Computed values

1. La3PtGa3 [C2/m]: r2SCAN meta-GGA energy of formation -0.85 eV per atom
2. Ga2Rh4NiY [P4/mmm, tetragonal]: r2SCAN meta-GGA electrons per atom (filled shells, Ga 4s) 1.1, band centre from the Fermi level (filled shells, Ga 4s) -7.05 eV, electrons per atom (filled shells, Ga 4p) 2.1, band centre from the Fermi level (filled shells, Ga 4p) -3.50 eV
3. AgWAsO6 [P-31c]: r²SCAN shifted to the HSE06 gap theoretical onset above band gap 0.25 eV, onset of direct absorption at 10 per μm 3.05 eV, direct absorption at 589 nm 1.6 per μm, efficiency of an ideal solar cell 0.5 μm thick by direct absorption 20.0 %
4. IrRbKCsH6 [F-43m, cubic]: PET-OMat-S+D3(BJ) (machine-learned potential) volume 16.3 Å³ per atom
5. Nb6RuZn [I4/mmm]: r2SCAN meta-GGA field gradient Vzz (Ru) -4.01 ×10²¹ V/m², field gradient's asymmetry (Ru) 0.00, quadrupole coupling size (Ru) 44.6 MHz, highest NQR line (Ru) 13.4 MHz, field gradient Vzz (Zn) -4.05 ×10²¹ V/m², field gradient's asymmetry (Zn) 0.00
6. melt-quenched amorphous 68.9HfO2–21.9TiO2–9.3La2O3 (mol%): r²SCAN+rVV10 (remark: a learned potential made the glass; this method failed its lab check; its conductivities tend to be low) Allen-Feldman thermal conductivity (600 K) 0.939 W/(m K)
7. O2SbCl2F6 [P-1, triclinic]: r²SCAN+rVV10 volume 16.1 Å³ per atom [measured: volume = 17.05 Å³/atom (120 K, diffraction)]
8. Rb2Th2S5 [Cmce]: r²SCAN+rVV10 shifted to the HSE06 gap theoretical onset above band gap 1.07 eV, onset of direct absorption at 10 per μm 3.43 eV, direct absorption at 589 nm 0.80 per μm, efficiency of an ideal solar cell 0.5 μm thick by direct absorption 11.8 %
9. Ga2GeO5 [Pnnm, orthorhombic]: derived from HSE06, and from the study of self-trapping (r²SCAN, with the carrier's self-interaction removed), with any spin-orbit correction theoretical band gap, with any spin-orbit shift, less the depth of the self-trapped hole's level 2.34 eV
10. Ba6Au5Bi [Immm]: r2SCAN meta-GGA wavelength (dip in reflectance) 410 nm, reflectance (dip in reflectance) 22 %
11. CaRuIrP2 [I-4m2]: r2SCAN meta-GGA width of hyperbolic range 0.00 eV, mean interband ε2 from 800 to 2500 nm 21
12. PaCsF6 [R-3, rhombohedral]: r2SCAN meta-GGA energy above hull 35 meV/atom, cohesive energy 5.41 eV/atom, density 5.14 g/cm³, formation energy with spin-orbit coupling -3.884 eV/atom
13. TaRb5S4F2 [Amm2, orthorhombic]: r²SCAN+rVV10 electrons per atom (filled shells, F 2p) 5.9, band centre from the valence band top (filled shells, F 2p) -2.56 eV
14. Ir4Eu3Ge4 [I-43m, cubic]: r2SCAN meta-GGA bulk modulus 132 GPa
15. Sc2Sr3O6 [I4/mmm, tetragonal], self-localized hole: r2SCAN meta-GGA trapping energy 0.30 eV, level above valence band 1.14 eV, distortion energy 0.84 eV
16. SnPdSb [P2_1/c, monoclinic]: r2SCAN meta-GGA states at Fermi level with spin-orbit coupling 0.19 per eV per atom